- ZrScAs [P4/nmm, no. 129]: r²SCAN principal component of the electric field gradient at the scandium site -3.85 ×10²¹ V/m², electric field gradient asymmetry η at the scandium nucleus 0.00, unsigned quadrupole coupling constant (QCC) of Sc 20.5 MHz, highest NQR transition frequency for Sc 4.38 MHz, principal component of the electric field gradient at the zirconium site -0.89 ×10²¹ V/m², electric field gradient asymmetry η at the zirconium nucleus 0.00
- PdFeSb₄ [P2₁2₁2, no. 18], double counting: fixed, kelvin: 600: PBEsol+DMFT at 600 K with a fixed double counting magnetic-ion PDOS normalized to the total DOS at the poorer DMFT gap edge (0 when the gap is absent or determined by a wide band) 0.00 %
- Rh₃W [P6₃/mmc, no. 194]: HSEsol volume per atom 13.5 Å³/atom; vs expt.: volume 14.00 Å³/atom (diffraction)
- WMnCeKO₆ [R3m, no. 160]: r2SCAN+U electron mass m* in the basal (ab) plane 6.4 mₑ, effective mass of electrons along the crystallographic c axis 7.2 mₑ
- Ta₂CrCa₂O₈ [P1̄, no. 2]: r2SCAN+U largest sphere-integrated spin magnetic moment 3.05 μB
- amorphous GeAsSe (atomic ratio Ge:As:Se = 31:38:31): r2SCAN+rVV10 (remark: a learned potential made the glass) harmonic specific heat at 500 K 0.324 J g⁻¹ K⁻¹, harmonic specific heat at 600 K 0.326 J g⁻¹ K⁻¹
- LiNbO3-type ZnTiO3 [R3c], interstitial H, in the growth that favours it most: r2SCAN with HSE06 band edges defect formation energy at the valence band maximum (q = +1) -1.82 eV, defect formation energy at the valence band maximum (q = 0) 2.02 eV, defect formation energy at the valence band maximum (q = -1) 5.98 eV
- arsenic trisulfide [Pnma, no. 62]: r2SCAN+rVV10 shifted to the HSE06 gap calculated absorption threshold measured from the band-gap energy 0.18 eV, energy at which direct absorption first reaches 10 per micrometre 2.48 eV, α at 589 nm (direct transitions only) 3.2 per μm, ideal solar conversion efficiency of a 0.5 micron thick PV cell without phonon-assisted absorption 20.9 %
- MoScSi [Pnma, no. 62]: r²SCAN average energy of a set of vacancies 3.08 eV
- Sc₅Y₃N₈ [Cm, no. 8], As-on-N substitution (site 4 of 8), 1 in every 16 substituted: LDA (remark: doubtful: it includes the strain energy of another functional's geometry) substitutional energy 4.91 eV
- Ta2FePd [P4/mmm]: r²SCAN hyperbolic window width 0.00 eV, mean ε2 over 800–2500 nm (interband only, no Drude term) 52
- Sr2Ca6Mg [P-6m2]: r²SCAN closest Ca–Mg contact distance 3.50 Å, closest Ca–Ca contact distance 3.70 Å, closest Sr–Sr contact distance 3.98 Å
- SnZr₄Ge [Imma, no. 74]: HSE volume per atom 21.4 Å³/atom
- VTiO₄ (110) surface [C222₁, no. 20], 9.2 Å thick film: r²SCAN mean nearest-neighbour (NN) spacing 1.780 Å, slab thickness d between the centres of the outermost atoms 8.787 Å, minimum interatomic distance 1.685 Å
- Pd₅Ge₃ [C2/c, no. 15]: r²SCAN DOS at EF 0.33 per eV per atom
- VIr on top of germanium (001): r2SCAN with HSE06 band edges (remark: this method failed its lab check) φBn 0.39 eV, φBp 0.27 eV
- PbNaF₃ [R3c, no. 161]: HSE calculated minimum direct energy gap 5.78 eV
- Hf3Mo2Zn [Cmmm]: r²SCAN reflectance (λ = 450 nm) 47 %, reflectance (λ = 550 nm) 46 %, reflectance (λ = 633 nm) 51 %, reflectance (λ = 650 nm) 52 %
- Nb₃TiC₃ [R3m, no. 160]: r²SCAN volume per atom 12.3 Å³/atom
- TiGa₄O₈ [C2/m, no. 12], 300 K: r²SCAN median group speed of heat-carrying modes in the direction of best heat conduction 3.0 km/s, κ-weighted median phonon lifetime for transport along the most conductive direction 5.6 ps
- Cu2CoS3 [Pmmn], +1% uniaxial strain along [001]: r²SCAN mean density of states in a window of roughly ±0.4 eV centred on EF 0.590 states/eV per atom
- BiPd₂Te [P6̄m2, no. 187], ε_[11̄00] = +2.4%, uniaxial: HSE mean density of states in a window of roughly ±0.2 eV centred on EF 0.383 states/eV per atom, avg. Fermi velocity vF 6.501 10⁵ m/s, strain energy 1.705 meV atom⁻¹, uniaxial stress σ (positive in tension) 1.230 GPa
- Ta3Fe [P4/mmm]: r²SCAN second-order elastic constant C11 296 GPa, second-order elastic constant C12 163 GPa, second-order elastic constant C13 160 GPa, second-order elastic constant C33 270 GPa, second-order elastic constant C44 88.4 GPa, second-order elastic constant C66 69.2 GPa
- NiCaP₂O₇ [P1̄, no. 2]: r2SCAN+U second-order elastic constant C45 -8.7 GPa, second-order elastic constant C46 5.2 GPa, second-order elastic constant C56 11.4 GPa
- ScZrAg [Cmcm]: r²SCAN (ρλ)_max (worst transport axis) 22.1 ×10⁻¹⁶ Ω m²
- Sn₆NiSc₂ [Cmmm, no. 65]: r²SCAN plasma energy ħω_p 4.36 eV, Fermi-surface rms average of vF 7.32 ×10⁵ m/s, product of resistivity and mean free path 19.9 ×10⁻¹⁶ Ω m², lowest free-carrier plasma energy 2.92 eV, max. plasma freq. 5.15 eV, resistivity–mean free path product along the best axis 14.6 ×10⁻¹⁶ Ω m²
- PrAlGe [I41md], (101) surface, ending in Pr over Al and, on the other side, ending in Pr over Ge: r²SCAN surface energy averaged over both terminations 1.15 J m-2, mean direction-averaged surface stress (tensile positive) 0.7 N/m
- Cu₂BiBa₂S₅ [C2/m, no. 12]: r²SCAN hyperbolic window width 0.49 eV, mean ε2 over 800–2500 nm (interband only, no Drude term) 3.6
- GaAl3N2P2 [P3m1]: WC elastic modulus C44 43.03 GPa, Poisson's ratio νH in the Hill approximation 0.306, hardness (Vickers, empirical estimate) 7.870 GPa, polycrystalline P-wave velocity 7.585 km/s, transverse sound velocity vt of the polycrystalline aggregate 4.007 km/s, elastic Debye temperature θD 536.2 K
- Bi₃Hf₄S [Pmmn, no. 59]: r2SCAN+rVV10 principal component of the electric field gradient at the sulfur site -1.46 ×10²¹ V/m², electric field gradient asymmetry η at the sulfur nucleus 0.64, unsigned quadrupole coupling constant (QCC) of S 2.46 MHz, highest NQR transition frequency for S 1.31 MHz
- Zn₄Pt₃PdLa₂ [P4̄m2, no. 115]: r²SCAN second-order elastic constant C11 140 GPa, second-order elastic constant C12 88.5 GPa, second-order elastic constant C13 109 GPa, second-order elastic constant C33 149 GPa, second-order elastic constant C44 27.4 GPa, second-order elastic constant C66 20.3 GPa
- Pt₅Ni [P4/mmm, no. 123]: r2SCAN with spin–orbit coupling magnetocrystalline anisotropy energy per unit volume -1.39 MJ/m³, magnetic anisotropy energy (MAE) -0.76 meV per magnetic atom, total spin magnetisation (μ₀M_spin) 0.38 T